1. hexagonal Ca2Mg12Pd7 (No. 174): DFT-r2SCAN heat of formation -0.51 eV/atom
2. cubic Ba2GaTaO6 (No. 225): BLYP (remark: doubtful: it includes the strain energy of another functional's geometry) heat of formation -2.83 eV/atom
3. monoclinic AgAsO3 (No. 12): DFT-r2SCAN heat of formation -0.98 eV/atom
4. monoclinic In7Si2 (No. 12): DFT-r2SCAN heat of formation 0.02 eV/atom
5. AgPtRhO4 (P2/m): DFT-r2SCAN heat of formation -0.59 eV/atom
6. monoclinic MgAgGa2 (No. 15): DFT-r2SCAN heat of formation -0.03 eV/atom
7. rhombohedral Y3AgAl8 (No. 160): DFT-r2SCAN heat of formation -0.38 eV/atom
8. tetragonal TiCoPtZn (No. 119): DFT (LDA) (remark: doubtful: it includes the strain energy of another functional's geometry) heat of formation -0.58 eV/atom
9. orthorhombic Y2ScRu (No. 62): DFT-r2SCAN heat of formation -0.32 eV/atom
10. FeCo2Ni (I4/mmm): DFT-r2SCAN heat of formation -0.03 eV/atom
11. rhombohedral Al4BAs4Sb (No. 160): DFT-HSE06 (remark: doubtful: it includes the strain energy of another functional's geometry) heat of formation -0.26 eV/atom
12. trigonal RaCa2O3 (No. 164): DFT-r2SCAN heat of formation -2.86 eV/atom
13. orthorhombic CrCo2Ni5 (No. 55): DFT-r2SCAN heat of formation 0.08 eV/atom
14. tetragonal AlSb (No. 136): r2SCAN+rVV10 heat of formation -0.15 eV/atom; vs measured: AlSb (F-43m): formation enthalpy -50.4 kJ/mol (298 K, tabulated standard enthalpy)
15. orthorhombic ZrTa3Si2 (No. 42): DFT-r2SCAN heat of formation -0.63 eV/atom
16. ZrRhAl5 (P4/mmm): PET-OMAD-S (machine-learned potential) heat of formation -0.63 eV/atom
17. monoclinic Ti4IrGa (No. 12): DFT-r2SCAN heat of formation -0.56 eV/atom
18. Ti4Nb4Sn3 (I4/mmm): DFT-r2SCAN heat of formation -0.24 eV/atom
19. Ba2La2Cu2S4TeSe (Amm2): vdW-DF2 heat of formation -1.79 eV/atom
20. FeCoNiPt (Pmmm): DFT-r2SCAN heat of formation -0.22 eV/atom
21. monoclinic Zr4Nb4Ni (No. 12): DFT-r2SCAN heat of formation -0.07 eV/atom
22. orthorhombic TbNiC2 (No. 38): MS-B86bl (remark: doubtful: it includes the strain energy of another functional's geometry) heat of formation -0.32 eV/atom
23. tetragonal Cr2Mn3Al (No. 123): WC (remark: doubtful: it includes the strain energy of another functional's geometry) heat of formation -0.15 eV/atom
24. tetragonal Fe6Co3PdNi2 (No. 123): DFT-PBEsol heat of formation 0.02 eV/atom
25. trigonal ordered W0.5Mo0.5O3 (No. 143): r2SCAN+U heat of formation -2.04 eV/atom
26. hexagonal Ti2Si (No. 189): revTPSS (remark: doubtful: it includes the strain energy of another functional's geometry) heat of formation -0.77 eV/atom
27. trigonal Sr3YAl8 (No. 156): DFT-HSE06 (remark: doubtful: it includes the strain energy of another functional's geometry) heat of formation -0.30 eV/atom
28. tetragonal Nb2MoIn (No. 123): DFT-r2SCAN heat of formation -0.05 eV/atom
29. trigonal K2ThSb2O6 (No. 164): r2SCAN+rVV10 heat of formation -2.31 eV/atom
30. rhombohedral SrPbCl4 (No. 166), 1 + 1 superlattice: DFT-PBEsol heat of formation -1.87 eV/atom
31. PdSnSe4 (C2/m): rev-vdW-DF2 heat of formation -0.30 eV/atom
32. trigonal Li2Cu5Zn5 (No. 156): DFT-r2SCAN heat of formation -0.13 eV/atom